CMo<sub>2</sub> (R-3m) / r2SCAN / energy above the hull (EAH) 69 meV/atom / crystal binding energy relative to isolated atoms 6.35 eV/atom / DOS(E<sub>F</sub>) 0.49 per eV per atom / unrenormalized Sommerfeld coefficient γ<sub>0</sub> 3.48 mJ/(mol K²) / ρ 9.13 g/cm3 [experiment: CMo2 (hexagonal, P63/mmc): density = 9.12 g/cm³ (theoretical (fully dense)); CMo2 (α-CMo2, orthorhombic, carbon ordered, Pbcn): Sommerfeld coefficient = 6.81 mJ/(mol K²); CMo2 (β, hexagonal, P63/mmc): cohesive energy = 7.18 eV per atom (atomization energy from thermochemical data at 298 K)]
ZrTi2Se6 (C2/m) / r²SCAN+rVV10 / energy above the hull (EAH) 26 meV/atom / crystal binding energy relative to isolated atoms 4.92 eV/atom / DOS(E<sub>F</sub>) 0.07 per eV per atom / unrenormalized Sommerfeld coefficient γ<sub>0</sub> 1.53 mJ/(mol K²) / ρ 5.08 g/cm3
Co2Cu3NiAl6 (Pm) / PBEsol+DMFT / γ 12.88 mJ/(mol K²)
AlPdRhZr (F-43m) / r2SCAN / energy above the hull (EAH) 56 meV/atom / crystal binding energy relative to isolated atoms 5.60 eV/atom / DOS(E<sub>F</sub>) 0.65 per eV per atom / unrenormalized Sommerfeld coefficient γ<sub>0</sub> 6.12 mJ/(mol K²) / ρ 8.44 g/cm3
PbRhSc (Pnma) / PBEsol+DMFT / γ 2.475 mJ/(mol K²)
Ba<sub>3</sub>Si<sub>4</sub>Zn<sub>2</sub> (C2/m) / r2SCAN / energy above the hull (EAH) 0.0 meV/atom / crystal binding energy relative to isolated atoms 3.58 eV/atom / DOS(E<sub>F</sub>) 0.24 per eV per atom / unrenormalized Sommerfeld coefficient γ<sub>0</sub> 5.04 mJ/(mol K²) / ρ 4.61 g/cm3
NiPd12Cu6 (R-3) / r2SCAN / energy above the hull (EAH) 26 meV/atom / crystal binding energy relative to isolated atoms 4.12 eV/atom / DOS(E<sub>F</sub>) 0.77 per eV per atom / unrenormalized Sommerfeld coefficient γ<sub>0</sub> 34.6 mJ/(mol K²) / ρ 10.9 g/cm3
AlFeGa<sub>2</sub>Ir<sub>2</sub>Ti<sub>3</sub> (Amm2) / r2SCAN / energy above the hull (EAH) 47 meV/atom / crystal binding energy relative to isolated atoms 5.40 eV/atom / DOS(E<sub>F</sub>) 0.29 per eV per atom / unrenormalized Sommerfeld coefficient γ<sub>0</sub> 6.21 mJ/(mol K²) / ρ 9.41 g/cm3 / formation enthalpy with spin-orbit coupling -0.709 eV/atom
WC-type CMo / r²SCAN, harmonic, at constant volume / lattice specific heat at 298 K in the harmonic approximation (r2SCAN) 34.4 J/(mol K) [experiment: CMo (phase not stated): heat capacity = 30.9 J/(mol K) (298.15 K)]
AgZn2MnSe4 (I-42m) / r2SCAN / entropy of lattice vibrations at 50 K 53.6 J/(mol K) / entropy of lattice vibrations at 100 K 129.6 J/(mol K) / entropy of lattice vibrations at 200 K 242.4 J/(mol K) / entropy of lattice vibrations at 298 K 316.8 J/(mol K) / entropy of lattice vibrations at 600 K 452.8 J/(mol K) / entropy of lattice vibrations at 1000 K 554.4 J/(mol K)
BeCl<sub>4</sub>Li<sub>2</sub> (Pnma) / r2SCAN / entropy of lattice vibrations at 50 K 16.1 J/(mol K) / entropy of lattice vibrations at 100 K 59.5 J/(mol K) / entropy of lattice vibrations at 200 K 138.6 J/(mol K) / entropy of lattice vibrations at 298 K 196.7 J/(mol K) / entropy of lattice vibrations at 600 K 310.1 J/(mol K) / entropy of lattice vibrations at 1000 K 396.9 J/(mol K)
Fe<sub>2</sub>La<sub>3</sub>O<sub>3</sub>P<sub>2</sub> (I4/mmm), +3% [100]/[001] shear strain / PBEsol+DMFT / γ 14.28 mJ/(mol K²)
Co<sub>2</sub>Pt<sub>2</sub>Rh<sub>3</sub> (R3m) / PBEsol+DMFT / γ 66.052 mJ/(mol K²)
IrLa<sub>2</sub>PdZn (P4/nmm) / r2SCAN / energy above the hull (EAH) 55 meV/atom / crystal binding energy relative to isolated atoms 4.82 eV/atom / DOS(E<sub>F</sub>) 0.46 per eV per atom / unrenormalized Sommerfeld coefficient γ<sub>0</sub> 5.45 mJ/(mol K²) / ρ 8.87 g/cm3 / formation enthalpy with spin-orbit coupling -0.680 eV/atom
C<sub>2</sub>Ca<sub>11</sub>N<sub>10</sub> (P4<sub>2</sub>/mnm) / r2SCAN / constant-volume heat capacity at 50 K 69 J/(mol K) / constant-volume heat capacity at 100 K 214 J/(mol K) / constant-volume heat capacity at 200 K 386 J/(mol K) / constant-volume heat capacity at 298 K 458 J/(mol K) / constant-volume heat capacity at 600 K 527 J/(mol K) / constant-volume heat capacity at 1000 K 552 J/(mol K)
CdCs<sub>2</sub>F<sub>6</sub>Hg (Fm-3m) / r²SCAN, quasi-harmonic to first order, at constant pressure, with the electrons' part, if any / r2SCAN isobaric heat capacity at 300 K 237 J/(mol K)
CaCu<sub>2</sub>Mg<sub>5</sub> (Immm) / r2SCAN / energy above the hull (EAH) 64 meV/atom / crystal binding energy relative to isolated atoms 2.35 eV/atom / DOS(E<sub>F</sub>) 0.45 per eV per atom / unrenormalized Sommerfeld coefficient γ<sub>0</sub> 8.48 mJ/(mol K²) / ρ 2.78 g/cm3
Cu<sub>4</sub>Nb (I4/m) / PBEsol+DMFT / γ 9.245 mJ/(mol K²)
MgPt5As (P4/mmm) / r2SCAN / equilibrium volume at 300 K 16.02 Å³/atom / mass density at 300 K 15.91 g/cm3 / bulk modulus K<sub>0</sub> in the static approximation 201 GPa / bulk modulus B at 0 K 198 GPa / bulk modulus B at 300 K 193 GPa / isobaric heat capacity at 300 K 171.5 J/(mol K)
amorphous Ge–Si–Se (29 at.% Ge, 35 at.% Si and 36 at.% Se) / r²SCAN+rVV10 (remark: a learned potential made the glass) / lattice vibrational entropy at 300 K 3.81 k_B per atom / zero-point energy (ZPE) 40.0 meV/atom
As<sub>2</sub>GeHf<sub>3</sub> (Immm) / r2SCAN / energy above the hull (EAH) 46 meV/atom / crystal binding energy relative to isolated atoms 5.75 eV/atom / DOS(E<sub>F</sub>) 0.40 per eV per atom / unrenormalized Sommerfeld coefficient γ<sub>0</sub> 5.64 mJ/(mol K²) / ρ 10.62 g/cm3 / formation enthalpy with spin-orbit coupling -0.960 eV/atom
AlCu<sub>2</sub>Ti (Fm-3m), ε<sub>biax</sub> = -1% in the (110) plane / PBEsol+DMFT / γ 4.500 mJ/(mol K²)
BBaF<sub>3</sub>O (P2<sub>1</sub>/c) / r2SCAN / constant-volume heat capacity at 50 K 25.8 J/(mol K) / constant-volume heat capacity at 100 K 55.8 J/(mol K) / constant-volume heat capacity at 200 K 88.8 J/(mol K) / constant-volume heat capacity at 298 K 107.4 J/(mol K) / constant-volume heat capacity at 600 K 133.2 J/(mol K) / constant-volume heat capacity at 1000 K 142.8 J/(mol K)
C<sub>5</sub>Ta<sub>4</sub>W, slab model of the (100) surface, thickness ≈ 14 Å, indexed as {211} in the underlying cubic cell, V substituted for the outermost Ta / PBEsol+DMFT / γ 17.91 mJ/(mol K²)
CuPtZn (Imm2) / r2SCAN / energy above the hull (EAH) 68 meV/atom / crystal binding energy relative to isolated atoms 4.05 eV/atom / DOS(E<sub>F</sub>) 0.29 per eV per atom / unrenormalized Sommerfeld coefficient γ<sub>0</sub> 2.04 mJ/(mol K²) / ρ 13.33 g/cm3 / formation enthalpy with spin-orbit coupling -0.345 eV/atom
Sr2MnGeSe5 (Cmc21) / r²SCAN+rVV10 / energy above the hull (EAH) 41 meV/atom / crystal binding energy relative to isolated atoms 4.11 eV/atom / DOS(E<sub>F</sub>) 0.10 per eV per atom / unrenormalized Sommerfeld coefficient γ<sub>0</sub> 2.07 mJ/(mol K²) / ρ 5.00 g/cm3
InLa<sub>6</sub>Se<sub>5</sub> (C2/m) / r²SCAN+rVV10 / energy above the hull (EAH) 29 meV/atom / crystal binding energy relative to isolated atoms 5.44 eV/atom / DOS(E<sub>F</sub>) 0.47 per eV per atom / unrenormalized Sommerfeld coefficient γ<sub>0</sub> 13.3 mJ/(mol K²) / ρ 6.33 g/cm3
Ga<sub>4</sub>Yb (I4/mmm) / r2SCAN / energy above the hull (EAH) 0.0 meV/atom / crystal binding energy relative to isolated atoms 3.10 eV/atom / DOS(E<sub>F</sub>) 0.26 per eV per atom / unrenormalized Sommerfeld coefficient γ<sub>0</sub> 3.10 mJ/(mol K²) / ρ 7.75 g/cm3 / formation enthalpy with spin-orbit coupling -0.416 eV/atom
AuGe<sub>2</sub>MgSr (I-4m2) / r2SCAN / energy above the hull (EAH) 18 meV/atom / crystal binding energy relative to isolated atoms 3.53 eV/atom / DOS(E<sub>F</sub>) 0.22 per eV per atom / unrenormalized Sommerfeld coefficient γ<sub>0</sub> 2.60 mJ/(mol K²) / ρ 6.95 g/cm3 / formation enthalpy with spin-orbit coupling -0.597 eV/atom
antifluorite GeMg<sub>2</sub> / r2SCAN / frequency of the lowest Γ-point optical mode (negative values denote imaginary frequencies) 221.8 cm-1 / coefficient of linear expansion at 300 K averaged over the three principal axes 14.29 10⁻⁶/K / Gruneisen gamma at 300 K 1.361 / heat capacity at constant pressure (300 K) 70.20 J/(mol K) / third-law entropy at 298.15 K 86.04 J/(mol K) [experiment: linear thermal expansion coefficient = 15 10⁻⁶/K (300 K), Grüneisen parameter = 1.46 (polycrystal, 295 K, macroscopic value from thermal expansion and calorimetry), heat capacity = 16.62 cal/(mol K) (298 K), standard entropy = 86.7 J/(mol K) (298 K)]
Ga<sub>2</sub>Mn<sub>2</sub>Si (P-3m1) / PBEsol+DMFT / γ 58.05 mJ/(mol K²)
Ba3YZr2O9 (P-3m1) / r2SCAN / energy above the hull (EAH) 60 meV/atom / crystal binding energy relative to isolated atoms 6.53 eV/atom / DOS(E<sub>F</sub>) 0.38 per eV per atom / unrenormalized Sommerfeld coefficient γ<sub>0</sub> 13.3 mJ/(mol K²) / ρ 5.85 g/cm3